Q: What does HSE06 hybrid DFT give for MgCr₄S₈ (magnesium chromium sulfide) (F-43m, no. 216)?
A: The calculated band gap is 0.00 eV.

Q: What does DFT-LDA give for the N_O defect (4-fold site) in ScHf₂NbO₈ (scandium hafnium niobium oxide) (C2, no. 5) (1 of 16 replaced) (remark: doubtful: it includes the strain energy of another functional's geometry)?
A: The substitution energy is 5.02 eV.

Q: What does PET-OMat-S (machine-learned potential) give for Cs₂Al₂As₂S (C2/m, no. 12) (pressure: 4 GPa)?
A: The lowest optical phonon at the zone centre (negative if imaginary) is 51.94 cm⁻¹.

Q: What does vdW-DF-cx give for intermetallic Au₃Zn (P6₃/mmc, no. 194)?
A: The volume is 16.6 Å³/atom.
In experiments on Au3Zn (Cmce), the volume is 16.26 Å³/atom (diffraction).

Task: estimate the DFT (PBEsol) result for Mg₃CdGeO₆ (R3m, no. 160).
Answer: density of states within about 0.4 eV of the Fermi level 0.288 states/eV per atom

Task: estimate the r2SCAN+rVV10 result for Cu2Ga2Te3Se (C2).
Answer: bulk over shear modulus 2.10, longitudinal sound speed 4.10 km/s, transverse sound speed 2.21 km/s, mean sound speed 2.47 km/s, Debye temperature 250 K and minimum lattice thermal conductivity 0.55 W/(m K)

Task: estimate the r2SCAN with spin–orbit coupling result for Na₂SrTa₂O₇ (sodium strontium tantalum oxide) (I4/mmm, no. 139).
Answer: valence spin splitting 0.00 meV, valence spin splitting coefficient α 0.00 eV Å, conduction spin splitting 0.00 meV and conduction spin splitting coefficient α 0.00 eV Å

Task: estimate the r2SCAN meta-GGA result for MgPt₅Ge (magnesium platinum germanide) (P4/mmm, no. 123).
Answer: reflectance (450 nm) 65 %, reflectance (550 nm) 61 %, reflectance (633 nm) 59 % and reflectance (650 nm) 60 %